First-principles data

crystal  symmetry  functional  remark  E$_{f}$ [eV atom⁻¹]  observed
BeTe  F-43m  r2SCAN  -  -0.47  -
MgAl$_{6}$O$_{10}$  Cm, No. 8  r²SCAN0  -  -3.32  -
wolframite-type MgMoO$_{4}$  -  r²SCAN+rVV10  -  -2.53  MgMoO4 (C2/m): formation enthalpy = -1400 kJ/mol (298 K, Kubaschewski's thermochemical tables)
Ti2TaCd  Fm-3m  PBEsol  -  0.10  -
P$_{8}$Se$_{3}$S  P1, No. 1  vdW-DF3-opt1  doubtful: it includes the strain energy of another functional's geometry  0.00  -
SiSn  I212121  LDA  -  0.12  -
Ba$_{2}$Au$_{3}$InGa$_{4}$  P$\bar{4}$m2, No. 115  r2SCAN  -  -0.60  -
PdPtSb  P4/nmm  r2SCAN  -  -0.31  -
CaPdCuGa$_{2}$  I$\bar{4}$m2, No. 119  LDA  doubtful: it includes the strain energy of another functional's geometry  -0.51  -
Ba$_{3}$Ti$_{2}$S$_{7}$  I4/mmm, No. 139  PBEsol  -  -1.83  -
CaOsPtSi$_{2}$  I$\bar{4}$m2, No. 119  HSE06  doubtful: it includes the strain energy of another functional's geometry  -0.86  -
BaAuAl2Ge  I4mm  r2SCAN  -  -0.61  -
SrY$_{2}$ZnO$_{5}$  Imm2, No. 44  r2SCAN  -  -3.12  -
C$_{36}$H$_{29}$N$_{3}$O$_{8}$  P1, No. 1  r²SCAN+rVV10  -  -0.21  -
BaAgAuSb$_{2}$  I$\bar{4}$m2, No. 119  r²SCAN+rVV10  -  -0.57  -
BaSr(CN$_{2}$)Br$_{2}$  Cm, No. 8  r2SCAN  -  -1.64  -
BaTaSbO$_{6}$  P312, No. 149  r2SCAN  -  -2.64  -
CaZr$_{2}$Ir$_{2}$  I4/mmm, No. 139  r2SCAN  -  -0.78  -
Cs2CdSnBr6  Fm-3m  BEEF-vdW  -  -1.45  -
In$_{2}$Au$_{4}$PBi  I4/mmm, No. 139  HSE06  doubtful: it relaxed to a cell whose proportions differ from the given one's by over 8%  0.08  -
SrGaAl  P$\bar{6}$m2, No. 187  r2SCAN  -  -0.46  -
Nb6RhPd  Pm-3  r2SCAN  -  -0.24  -
CuSiO$_{3}$  Pbam, No. 55  r²SCAN+U  -  -2.16  -
RbBa3O2  Pmmn  r2SCAN  -  -1.77  -